First-principles data

r2SCAN meta-GGA run on orthorhombic Er4Ni13C4 in Cmmm finished: imaginary dielectric function ε2 (interband only) at 3 eV = 12, imaginary dielectric function ε2 (interband only) at 5 eV = 7.2
HSE06 hybrid DFT run on tetragonal ordered Ba0.8Ca0.2F2 in I4/m finished: theoretical band gap = 8.7 eV
HSEsol run on L10 AuCu in P4/mmm, uniaxially strained by +2% along [110] (remark: doubtful: it relaxed to a cell whose proportions differ from the given one's by over 8%) finished: average volume per atom = 14 Å^3/atom; vs observed: unstrained AuCu (P4/mmm): volume 14.39 Å³/atom (diffraction)
r2SCAN meta-GGA run on MnIr2Al3 in P4/mmm, -1.2% biaxial strain in the (110) plane finished: N(E) within ~0.2 eV of EF = 0.287 states/eV per atom, spin polarization around the Fermi energy = -8.94 %, max. atomic spin moment ms = 2.912 μB
r²SCAN+rVV10 run on hexagonal Ba2ZnSi3 in P6/mmm finished: γ (most stable face and termination) = 0.75 J/m², WF of the most easily formed facet in its most stable termination = 3.19 eV
r2SCAN meta-GGA run on orthorhombic Pd4AgAu in Cmmm finished: 4d-projected local density of states at the Fermi level per eV per palladium atom = 1.22, 4d-projected local density of states at the Fermi level per eV per silver atom = 0.092, 5d-projected local density of states at the Fermi level per eV per gold atom = 0.32
HSE06 hybrid DFT run on orthorhombic W2Co in Cmmm finished: theoretical band gap = 0.0 eV
HSE06 hybrid DFT run on monoclinic Ba2CoN2 in C2/m finished: theoretical band gap = 1.2 eV
r2SCAN meta-GGA run on HfV5Ga6 in Cmmm finished: electric field gradient (EFG) Vzz at hafnium nuclei = 10.4 ×10²¹ V/m², EFG asymmetry (Hf) = 0.16, abs(CQ) for Hf = 846 MHz, highest pure quadrupole resonance frequency of hafnium = 181 MHz
r2SCAN meta-GGA run on cubic NbVMn2 in Fm-3m finished: imaginary dielectric function ε2 (interband only) at 3 eV = 21, imaginary dielectric function ε2 (interband only) at 5 eV = 13
PBE0 run on baddeleyite-type hafnium(IV) oxide, N(O)–Sn(Hf) center finished: association energy for N(O)•••• + Sn(Hf)× -> (N(O)–Sn(Hf))•••• (positive = bound) = 0.09 eV, association energy for N(O)•• + Sn(Hf)× -> (N(O)–Sn(Hf))•• (positive = bound) = 0.31 eV, association energy for N(O)• + Sn(Hf)× -> (N(O)–Sn(Hf))• (positive = bound) = 0.43 eV, association energy for N(O)′ + Sn(Hf)× -> (N(O)–Sn(Hf))′ (positive = bound) = 0.33 eV
r2SCAN meta-GGA run on tetragonal Nb2MnPd9 in P4/mmm finished: bulk modulus B0 = 192 GPa